DFT results

Ni2MnGa (space group I4/mmm) | PBEsol+DMFT | largest paramagnetic-state d-shell local moment at long times 3.345 μ_B | instantaneous d-shell moment (maximum over sites) 3.534 μ_B
Ti4MoGe3 (space group I4/mcm) | DFT-r2SCAN | 3d orbital population per Ti atom (occupied states) 2.9 | centroid of the occupied Ti 3d PDOS (E_F = 0) -1.64 eV | 4d orbital population per Mo atom (occupied states) 5.3 | centroid of the occupied Mo 4d PDOS (E_F = 0) -2.54 eV | 4s orbital population per Ge atom (occupied states) 1.3 | centroid of the occupied Ge 4s PDOS (E_F = 0) -9.30 eV
Sb35Te65 glass | r2SCAN+rVV10 (remark: a learned potential made the glass) | harmonic specific heat at 100 K 0.170 J/g·K | harmonic specific heat at 150 K 0.185 J/g·K | harmonic specific heat at 200 K 0.190 J/g·K | harmonic specific heat at 250 K 0.193 J/g·K | harmonic specific heat at 300 K 0.195 J/g·K | harmonic specific heat at 400 K 0.196 J/g·K
SiC (space group P3m1), neutral missing silicon atom, site 1b at 1/3 2/3 0.2, Si-rich | DFT-r2SCAN | defect formation energy (no ionic relaxation) 8.37 eV | total magnetic moment change ΔM 0.0 μ_B
Gd3NiGa5 (space group P-62m) | DFT-r2SCAN | N_5d(E_F) of Gd in states/(eV·Gd atom) 0.38 | N_4f(E_F) of Gd in states/(eV·Gd atom) 0.020 | N_3d(E_F) of Ni in states/(eV·Ni atom) 0.17 | N_4s(E_F) of Ga in states/(eV·Ga atom) 0.017 | N_4p(E_F) of Ga in states/(eV·Ga atom) 0.14
Cd2Hg4STe5 (space group P3m1), +1.5% uniaxial strain along [1-100] | Stillinger-Weber (force field) (remark: without LO-TO splitting) | ω_max(Γ) 307 1/cm
ScS (space group P6_3/mmc), no spin | DFT-r2SCAN | enthalpy of formation -2.12 eV atom⁻¹; vs experiment: ScS (Fm-3m): formation enthalpy -413 kJ/mol (powder, 298 K, mass-loss Knudsen effusion)
RhSn (space group P6/mmm) | DFT-r2SCAN | modulus of rigidity (G) 78 GPa | modulus of elasticity in tension 198 GPa